First-principles data

With r²SCAN+rVV10, we obtain for TiSiTe6 (C2/m, No. 12) an elastic stiffness C44 of 27.7 GPa, an elastic stiffness C55 of 7.7 GPa, an elastic stiffness C66 of 11.4 GPa, an elastic stiffness C15 of 0.6 GPa, an elastic stiffness C25 of -0.8 GPa and an elastic stiffness C35 of -3.7 GPa.
With DFT (LDA), we obtain for the point defect Pb_Cu in CuHg2InS4 (copper mercury indium sulfide) (Pmn21, No. 31) (1 out of 4) (remark: doubtful: it includes the strain energy of another functional's geometry) an energy of substitution of 1.37 eV.
With a hybrid's calculation of manganese's light (HSE06 ΔSCF on r²SCAN+U's structure, scaled to measurement), we obtain for K2NiF4-type Rb2MgF4 (I4/mmm) a Mn²⁺ photoluminescence (PL) energy of 2.18 eV.
Calculations on RbSr3Br7 (rubidium strontium bromide) (C2/m, No. 12) with r²SCAN+rVV10 yield a m*_h (∥ [101]) of 1.1 m₀, a m_h* (∥ b) of 7.7 m₀ and a hole eff. mass (15° from [10−1]) of 36 m₀.
With r²SCAN with HSE06 band edges, we obtain for the point defect v_As in ZnSnAsP (I212121, No. 24) (remark: further charges may be stable) a 300 K emission peak width (FWHM) for capture of a VBM hole by the -1 charge state of 0.22 eV.
With DFT-HSE06, we obtain for the point defect Sb_Cu in chalcopyrite CuGaTe2 (1 out of 8) a computed width of the largest electronic gap close to E_F of 0.636 eV and a computed electronic gap between occupied and empty levels of 0.000 eV. Experimentally, undoped CuGaTe2 (I-42d) has a band gap of 1.2 eV.
Calculations on InTeI (P21/c) with r²SCAN+rVV10 yield a percentage lattice strain Δa/a at 1% volume dilatation of 0.75, a percentage b-axis strain at 1% volumetric strain of 0.16 and a percent change in lattice parameter c per 1% change in volume of 0.07.
With r²SCAN+rVV10, we obtain for Se0.46Ge0.34Te0.2 glass (remark: a learned potential made the glass; this method failed its lab check; its conductivities tend to be low) an Allen-Feldman thermal conductivity at 100 K of 0.126 W/(m·K), an Allen-Feldman thermal conductivity at 150 K of 0.134 W/(m·K), an Allen-Feldman thermal conductivity at 200 K of 0.137 W/(m·K), an Allen-Feldman thermal conductivity at 250 K of 0.139 W/(m·K), an Allen-Feldman thermal conductivity at 400 K of 0.141 W/(m·K) and an Allen-Feldman thermal conductivity at 500 K of 0.142 W/(m·K).
Calculations on the Mg-Zn-Al compound Mg8ZnAl2 (Immm, No. 71) with DFT-r2SCAN yield a K_0 of 47 GPa.
With DFT-r2SCAN, we obtain for Sc3Ru3SiSb2 (P-62m) an average Bader charge of Sc of 1.56 e, an average Bader charge of Ru of -0.84 e, an average Bader charge of Si of 0.10 e and an average Bader charge of Sb of -1.14 e.
Calculations on the molybdenum(110)–platinum disulfide monolayer interface with r²SCAN+rVV10 yield an unrelaxed work of separation W_sep of 2.280 J/m^2, an interface distance d of 2.186 Å, a WF of the contact of 4.796 eV and a vacuum level with the sheet relative to that without it of 0.555 eV.
Calculations on LiAc(CN2)2 (P21/m, No. 11) with DFT-HSE06 yield a computed band gap E_g of 4.48 eV.
With DFT-r2SCAN, we obtain for EuIr2Ge2 (I4/mmm) a magnitude of C_Q(Ge) of 23.3 MHz and a position of the highest-frequency peak in the germanium NQR spectrum of 3.88 MHz.
With DFT (LDA), we obtain for SrSF (C2/m, No. 12) a lowest ω_opt(Γ) (< 0 if imaginary) of 98.23 1/cm.
Calculations on F-43m CdTe(110) on Pm-3m K3AuO(110) with r²SCAN+rVV10 yield a work of separation (WoS) of 0.207 J/m^2, a closest atomic contact across the interface of 3.38 Å and an interface dipole potential of 1.86 eV.
With G0W0 with spin-orbit coupling, we obtain for MgAlBiTe (magnesium aluminum bismuth telluride) (R3m, No. 160) a computed band gap E_g of 0.77 eV.
With r²SCAN+rVV10, we obtain for C10H13N3O (P-1) a C 2p electron count per atom (filled states) of 2.7, a mean energy of the filled carbon 2p states measured from the valence band edge of -5.52 eV, a H 1s electron count per atom (filled states) of 0.7, a mean energy of the filled hydrogen 1s states measured from the valence band edge of -5.94 eV, an O 2p electron count per atom (filled states) of 3.9 and a mean energy of the filled oxygen 2p states measured from the valence band edge of -6.08 eV.
Calculations on La2ScAlS6 (lanthanum scandium aluminum sulfide) (P21/c, No. 14) (at a temperature of 300 K) with DFT-r2SCAN yield a cubic force at classical thermal amplitudes (% of harmonic) of 18, a Γ_4ph as a percentage of Γ_total for heat-carrying phonons of 6 and a percent of lattice heat conduction due to interband phonon tunneling of 16.
Calculations on the (110) surface of CsTl3Sn4TeS5 (P21) with r²SCAN+rVV10 yield an E_surf of 0.26 J/m^2.
With DFT-r2SCAN, we obtain for the Rh-Pd-Ga compound RhPdGa2 (C2/m, No. 12) a rhodium electric field gradient (V_zz) of -1.22 ×10²¹ V/m², an asymmetry parameter η of the Rh EFG tensor of 0.62, a palladium electric field gradient (V_zz) of 2.35 ×10²¹ V/m², an asymmetry parameter η of the Pd EFG tensor of 0.65, a magnitude of C_Q(Pd) of 37.5 MHz and a position of the highest-frequency peak in the palladium NQR spectrum of 10.5 MHz.
With r²SCAN+rVV10, we obtain for lead(111) deposited on scheelite-type lead tungstate (001) (remark: this method failed a lab check: a work of adhesion's change between two substrates) an interfacial cleavage energy of 0.38 J/m^2, an interfacial work of adhesion (bounded above by 2γ of the metal) of 0.38 J/m^2 and an angle of contact of 101 °.
With r²SCAN+rVV10, we obtain for a (10-17)-oriented surface of ordered Mg0.8Hg0.2S (R-3m, No. 166) (remark: may be polar) an E_surf of 0.66 J/m^2.
With DFT-r2SCAN, we obtain for BaMgAgAs2 (barium magnesium silver arsenide) (I-4m2, No. 119) an ε_2^inter(3 eV) of 8.3 and an ε_2^inter(5 eV) of 12.
Calculations on KBr2Cl4 (I-42d, No. 122) with DFT-HSE06 yield a computed band gap E_g of 0.00 eV.
With DFT-HSE06, we obtain for Ga on La's site in amorphous LaAlO3 (remark: this method missed its lab check; a learned potential made the glass) a spread (1σ) across sites of the vertical defect level above E_v for charge -1 to 0 of 0.45 eV, a spread (1σ) across sites of the vertical defect level above E_v for charge -1 to -2 of 0.25 eV and a spread (1σ) across sites of the vertical defect level above E_v for charge -2 to -1 of 0.30 eV.
With mBEEF, we obtain for the Sr-Zn-In compound Sr4ZnIn (P4/mmm, No. 123) (+1.2% axial strain in the [001] direction) a density of states within about 0.2 eV of the Fermi energy of 0.801 states/eV per atom.
With DFT-r2SCAN, we obtain for the Mg-Ti-Zn compound MgTiZn2 (Fm-3m, No. 225) a closest Mg–Zn contact distance of 2.74 Å and a closest Ti–Zn contact distance of 2.74 Å.
With r²SCAN with HSE06 band edges, we obtain for the point defect v_O in Ca2LaNbO6 (calcium lanthanum niobium oxide) (Pc, No. 7) (at (0.39, 0.43, 0.19), Wyckoff 2a) (remark: further charges may be stable) a ZPL energy for hole capture by the +1 charge state of 3.54 eV, a lattice relaxation energy for hole capture by the +1 charge state of 0.98 eV, an average vibrational quantum for hole capture by a center of charge +1 of 51 meV, a classical barrier ΔE_b for non-radiative hole capture in the +1 charge state of 1.69 eV, a peak photon energy emitted if hole capture by the +1 charge state is radiative of 2.57 eV and a 300 K emission peak width (FWHM) for capture of a VBM hole by the +1 charge state of 0.60 eV.
With DFT-r2SCAN, we obtain for the Pd-Cu-Zn compound Pd6Cu5Zn (Cmmm, No. 65) a density of electronic states at ε_F of 0.24 per eV per atom.
Calculations on La5AuGe3 (P-62m) with DFT-r2SCAN yield a V/N of 28.5 Å3/atom.
With DFT-r2SCAN, we obtain for Sr2Rh4Sn3As (strontium rhodium tin arsenide) (P-4m2, No. 115) an electronic density of states N(E_F) with SO coupling of 0.47 per eV per atom.
Calculations on the point defect N_O in Ba4PtTi2O10 (barium platinum titanium oxide) (Cmce, No. 64) (on the 16g position, fractional coordinates 0.23, 0.11, 0.96) with r²SCAN with HSE06 band edges yield a (0/+1) charge transition level above the VBM of 1.06 eV, a (0/+1) charge transition level below the CBM of 2.64 eV, a (-1/0) charge transition level above the VBM of 1.76 eV and a (-1/0) charge transition level below the CBM of 1.95 eV.